Formula & Symmetry & Case & lab value & Method & Remark & Cell volume per atom [Å³/atom] \\
\hline
Hg2OS & I-42d & - & - & DFT-HSE06 & - & 22 \\
triclinic Ag$_{2}$BeGeTe$_{3}$Se & P1, #1 & +3% biaxial strain in the (001) plane & - & PET-OMAD-S (machine-learned potential) & - & 27 \\
Co$_2$FeAl & Fm$\bar{3}$m & -3% equibiaxial strain in (001) & - & DFT-HSE06 & - & 11 \\
CuAuLi$_8$ & I4$_1$/a & -0.5% equibiaxial strain in (001) & - & LDA+SOC & - & 14 \\
KLiHfTe$_3$ & P2$_1$/m & - & - & r2SCAN+rVV10 & - & 31 \\
GaAlO$_3$ & Pna2$_1$ & - & - & DFT-r2SCAN & - & 10 \\
Ti$_3$Nb$_4$N$_7$ & R$\bar{3}$m & external pressure of 6 GPa & - & DFT-r2SCAN & - & 10 \\
Ca$_3$ZnO & Pm$\bar{3}$m & - & - & MACE-MPA-0 (machine-learned potential) & - & 23 \\
Zr$_2$TiS$_2$Se$_4$ & P$\bar{3}$m1 & - & - & r2SCAN+rVV10 & - & 23 \\
CoNiCu$_4$Al$_4$ & Cm & - & - & DFT-r2SCAN & - & 13 \\
La$_2$YIr$_4$Ge$_3$ & P$\bar{4}$m2 & - & - & DFT-r2SCAN & - & 20 \\
C$_6$H$_6$N$_2$OS$_2$ & P2$_1$ & external pressure of 2 GPa & C6H6N2OS2 (P21) at ambient pressure: volume 11.79 Å³/atom (203 K, diffraction) & r2SCAN+D3(BJ)-ATM & - & 10 \\
Ti2Co2SiGe & P21/m & at 8 GPa & - & DFT-r2SCAN & - & 13 \\
Na$_2$O & Pnma & - & Na2O (Fm-3m): volume 14.25 Å³/atom (diffraction) & optB88-vdW & - & 13 \\
NbAuIn & P6$_3$/mmc & - & - & DFT-r2SCAN & - & 19 \\
KTi3Mo10S26 & P-6 & - & - & DFT-r2SCAN & - & 25 \\
Hf$_3$Zr$_3$MnSb$_2$ & P$\bar{6}$2m & - & - & DFT-r2SCAN & - & 21 \\
Mn$_2$Co$_3$Ga & Cmmm & - & - & DFT-r2SCAN & - & 12 \\
hexagonal GeSb$_4$Te$_7$ & - & non-spin-polarized & - & r2SCAN+D4 & - & 32 \\
Al$_2$TaO$_5$ & Pnnm & - & - & DFT-r2SCAN & - & 12 \\
RuPt$_3$ & P4/nmm & - & - & DFT-r2SCAN & - & 15 \\
Y$_4$NbN$_5$ & C2/m & - & - & DFT-r2SCAN & - & 14 \\
Ba$_2$H$_2$O$_2$BrCl & P3m1 & (2,2) superlattice & - & optPBE-vdW & - & 23 \\
Pb$_3$SnSe$_4$ & Cmmm & - & - & DFT-r2SCAN & - & 29 \\
BaLuAgSe$_3$ & Cmcm & - & - & r2SCAN+rVV10 & - & 26 \\
Al$_4$Si$_2$C$_5$ & R$\bar{3}$m & - & - & r2SCAN+rVV10 & - & 11 \\
Cs$_2$La$_2$TeSe$_3$ & P3m1 & - & - & DFT-PBEsol & - & 36 \\
Mo$_2$WSe$_6$ & Cm & external pressure of 1.5 GPa & - & GFN1-xTB (tight binding) & doubtful: it relaxed to a cell whose proportions differ from the given one's by over 8% & 19 \\
La$_5$AlSi$_2$O$_{13}$ & Pm & - & - & DFT-r2SCAN & - & 14 \\
Re2SSeTe2 & R3m & - & - & rVV10 & - & 23 \\
titanite-type CaGe$_2$O$_5$ & C2/c & external pressure of 4 GPa & CaGe2O5 (P1) at ambient pressure: volume 11.28 Å³/atom (diffraction) & DFT-PBEsol & - & 11 \\
RbH$_2$SeI & Pmma & - & - & r2SCAN+rVV10 & - & 31 \\